As measured, FeZr2 (I4/mcm) has a volume of 19.01 Å³/atom (diffraction). With r2SCAN, we obtain for C16 FeZr2 (spin-restricted) a cell volume per atom of 18.6 A^3/atom. With AM05, we obtain for Hg4PbS5 (space group I-4m2, tetragonal) a cell volume per atom of 27.0 A^3/atom. With r2SCAN+rVV10, we obtain for C14H13NO (space group Pc) a cell volume per atom of 8.9 A^3/atom. With r2SCAN+rVV10, we obtain for RuLa2Se (space group P4mm, tetragonal) a cell volume per atom of 27.6 A^3/atom. With PET-OMat-S (machine-learned potential), we obtain for ZnAgPd2 (space group P4/mmm, tetragonal) a cell volume per atom of 15.5 A^3/atom. In experiments on Nb2Se (C2/m), the volume is 18.51 Å³/atom (diffraction). Calculations on Nb2Se (space group C2/m, monoclinic) with r2SCAN yield a cell volume per atom of 18.8 A^3/atom. Calculations on CuMo3 (space group Pm-3n, cubic) with r2SCAN yield a cell volume per atom of 14.6 A^3/atom. Calculations on AgRbBr2 (space group R-3m, rhombohedral) with r2SCAN+SOC yield a cell volume per atom of 31.3 A^3/atom. With r2SCAN+rVV10, we obtain for SnAuTl2I6 (space group R3, rhombohedral) a cell volume per atom of 39.0 A^3/atom. With r2SCAN, we obtain for Fe4Ge2B (space group I4/mcm, tetragonal) a cell volume per atom of 12.0 A^3/atom. With PET-OMat-S (machine-learned potential), we obtain for NiCoZr2Ge2 (space group Pmc2_1, orthorhombic) a cell volume per atom of 15.7 A^3/atom. With r2SCAN, we obtain for GaBa2O3F (space group P4/nmm, tetragonal) a cell volume per atom of 15.7 A^3/atom.